Simulation summary

crystal	symmetry	system	theory	remark	result	lab value
tetragonal AgCdPO4	I-4, No. 82	-	MACE-MPA-0+D3(BJ) (machine-learned potential)	-	average volume per atom 16.1 Å^3/atom	-
tetragonal TiNb2Ir9 intermetallic	P4/mmm, No. 123	-	r²SCAN	-	number of 3d electrons per titanium atom in filled states 2.8; titanium 3d band centre (filled states only, Fermi level at zero) -2.73 eV; number of 4d electrons per niobium atom in filled states 4.1; niobium 4d band centre (filled states only, Fermi level at zero) -3.70 eV; number of 5d electrons per iridium atom in filled states 7.9; iridium 5d band centre (filled states only, Fermi level at zero) -3.48 eV	-
tetragonal cobalt gallium sulfide CoGa2S4	I-4, No. 82	-	r²SCAN+rVV10	-	net spin moment 0.00 μB per atom	-
NaCl-type LaO	-	-1.5% (001) biaxial strain	r²SCAN	doubtful	ab-plane electron-phonon resistivity at 300 K 29.06 μΩ-cm; phonon-limited resistivity along the c axis at 300 K 31.36 μΩ-cm; electron-phonon coupling constant λ 1.068; mean free path l_e of conduction electrons at 300 K 3.106 nm	unstrained LaO (Fm-3m): electron–phonon coupling constant 0.68 (polycrystal, by McMillan's formula, McMillan equation); unstrained LaO (NaCl type, Fm-3m): resistivity 270 μΩ cm (300 K)
monoclinic Sn2HfGeAs4	Cm, No. 8	-	PET-MAD-S 1.6 (machine-learned potential)	-	lowest optical phonon frequency at Γ (imaginary shown as negative) -44.91 cm-1	-
MnFeB2	Pmc21	-	r²SCAN	-	largest atom-resolved magnetic moment 2.45 μB; volume magnetization μ_0M 1.53 T; absolute value of the spin polarization at E_F 11 %; E(lowest non-FM order) − E(FM) 56 meV per magnetic atom	MnFeB2 (alloy, Pnma): saturation moment per atom 0.6816 μB (magnetometry)
BaSrGa4O8	P-31m	-	r²SCAN	-	pressure derivative of the band gap 41.5 meV/GPa; calculated dE_g/d ln V -4.15 eV; calculated V(∂E_g^dir/∂V) -3.92 eV; bulk modulus 100 GPa	-
LaAl3H12	R-3m	-	r²SCAN	-	E_hull 50 meV per atom; cohesive energy (E_coh) 2.87 eV/atom; density ρ 1.95 g/cm3	-
Sc0.65Ga0.35TaO4	P2/c, No. 13	substitutionally disordered alloy	HSE	-	energy of the lowest conduction band near the k-point (0.37, 0, −0.1) above the valence-band top 6.11 eV	-
cubic MoPd7 intermetallic	Fm-3m, No. 225	-	r²SCAN	-	formation energy 0.01 eV/atom	-
RuAl(100) (Pm-3m)/SrSnO3(010) (Pnma) interface	-	-	r²SCAN+rVV10	-	minimum interfacial distance 2.12 angstrom; interfacial dipole 0.0988 eV	-
rhombohedral Na3VO4·3H2O	R3, No. 146	-	r²SCAN	-	c_v at 298 K 1.05 J/g·K	-